Calculated properties

Q: What does HSE06+SOC give for monoclinic RhSnTe (space group P2₁/c, No. 14)?
A: The undoped Seebeck coefficient (third, 300 K) is -386 μV/K, the undoped Seebeck coefficient (third, 600 K) is -8 μV/K and the undoped Seebeck coefficient (third, 900 K) is 8 μV/K.

Task: estimate the r2SCAN meta-GGA result for cubic CaMoO₆Sr₂ (space group Fm-3m, No. 225).
Answer: formation energy -2.87 eV/atom

Q: What does GGA-PBEsol give for rhombohedral GeLiNaO₆Te (space group R3, No. 146)?
A: The onset of strong absorption (10 per μm) is 3.974 eV, the reflectance at 589 nm is 10.56 %, the refractive index at 589 nm is 1.963, the extinction coefficient at 589 nm is 0.000, the refractive index at 193 nm is 2.143 and the extinction coefficient at 193 nm is 0.274.

Task: estimate the r²SCAN+rVV10 result for Cs3Pu3SbS8 (space group R-3m).
Answer: nearest neighbours (Pu–S) 2.76 Å, nearest neighbours (Sb–S) 2.76 Å and nearest neighbours (Cs–S) 3.48 Å

Q: What does r2SCAN meta-GGA give for P_{Si} in melt-quenched amorphous O-La-Si (18.2 at.% La and 18.2 at.% Si, balance O) (mean across sites) (remark: the same calculation in HSE06 failed its lab check; a learned potential made the glass)?
A: The transition level above valence band (+1/0) is 4.03 eV, the transition level above valence band (0/-1) is 3.12 eV and the transition level above valence band (+1/-1) is 3.58 eV.

Task: estimate the r2SCAN meta-GGA result for Ba4ZnIr2O10 (space group Cmc21).
Answer: hole mass (along a) 6.3 m_e

Task: estimate the r²SCAN+rVV10 result for monoclinic Cl₈GeY₂ (space group C2/m, No. 12).
Answer: energy above hull 47 meV/atom, cohesive energy 4.30 eV/atom and density 3.24 g/cm³

Task: estimate the r2SCAN meta-GGA result for tetragonal Cu₉LaZn₂ (space group I4₁/amd, No. 141).
Answer: states at the Fermi level 0.45 per eV per atom

Q: What does GGA-PBEsol give for monoclinic Na₂SSe₅Tl₂ (space group Cm, No. 8)?
A: The formation energy is -0.40 eV/atom.

Task: estimate the r²SCAN+rVV10 result for triclinic C₂₂H₃₀O₆S₂ (space group P-1, No. 2).
Answer: mean electron effective mass 15.00 m_e

Task: estimate the r2SCAN meta-GGA result for triclinic Co₂NiPdSi₄ (space group P1, No. 1) (SL with (m, n) = (1, 1)).
Answer: density 7.123 g/cm³, mean distance to the nearest neighbour 2.340 Å, lattice constant a 4.515 Å, lattice constant b 4.515 Å, lattice constant c 4.522 Å and mean distance from Ni to its 13 nearest neighbours 2.580 Å

Task: estimate the r²SCAN+rVV10 result for orthorhombic magnesium telluromolybdate (space group P2₁2₁2, No. 18).
Answer: bulk over shear modulus 1.84, longitudinal sound speed 4.88 km/s, transverse sound speed 2.74 km/s, mean sound speed 3.05 km/s, Debye temperature 387 K and minimum lattice thermal conductivity 1.0 W/(m K)

Task: estimate the r2SCAN meta-GGA result for orthorhombic PtSi₂ (space group Pnnm, No. 58).
Answer: colour CIELAB (L*) 69, colour CIELAB (a*) 0.00, colour CIELAB (b*) -7 and colour CIELAB (C*) 7

Task: estimate the HSEsol result for Te_{Mg} in tetragonal magnesium acetylide (space group P4₂/mnm, No. 136) (dopant: Te, 6.25%).
Answer: computed widest gap near the Fermi level 1.666 eV and computed gap between filled and empty levels 1.666 eV

Q: What does GGA-PBEsol give for Ac8Ru4O19 (space group P-4)?
A: The computed least direct gap is 0.37 eV.

Task: estimate the r²SCAN+rVV10 result for monoclinic IMnSbSe₂ (space group C2/m, No. 12) (300 K).
Answer: median speed (heat carriers along the best direction) 1.3 km/s and median lifetime (heat carriers along the best direction) 5.2 ps

Q: What does HSE06+SOC give for n-type conduction in trigonal As₂Bi₄S₃ (space group P-3m1, No. 164)?
A: The Seebeck coefficient at 600 K (doping 1e+18 per cm³) is 55 μV/K and the Seebeck coefficient at 600 K (doping 1e+20 per cm³) is -93 μV/K.

Task: estimate the r²SCAN with HSE06 band edges result for V_{Bi} in orthorhombic AgBiCa₂S₄ (space group Fmm2, No. 42) (optimal growth conditions for forming the defect).
Answer: formation energy with Fermi level in mid gap 0.12 eV

Q: What does r2SCAN meta-GGA give for hexagonal BaLuN₇Si₄ (space group P6₃mc, No. 186)?
A: The formation energy is -1.49 eV/atom.

Task: estimate the r2SCAN meta-GGA result for trigonal AlInO₆W (space group P-31c, No. 163).
Answer: computed least direct gap with spin-orbit coupling 3.27 eV

Task: estimate the OFR2 result for B2 RuTi (space group Pm-3m, No. 221).
Answer: volume 14.3 Å³/atom
In experiments on it, the volume is 14.42 Å³/atom (diffraction).

Q: What does r2SCAN meta-GGA give for cubic AlBe₄Pd (space group F-43m, No. 216)?
A: The mean Bader basin volume (Pd) is 23.6 Å³, the mean Bader basin volume (Be) is 3.1 Å³ and the mean Bader basin volume (Al) is 7.6 Å³.

Q: What does r2SCAN meta-GGA give for orthorhombic MgPd₆Pt₅ (space group Cmmm, No. 65)?
A: The states at the Fermi level is 1.22 per eV per atom.

Q: What does GGA-PBEsol give for tetragonal HfMoO₄ (1 1 0) (space group I4₁/amd, No. 141) (5.3 Å thick layer)?
A: The surface electron affinity is 3.25 eV.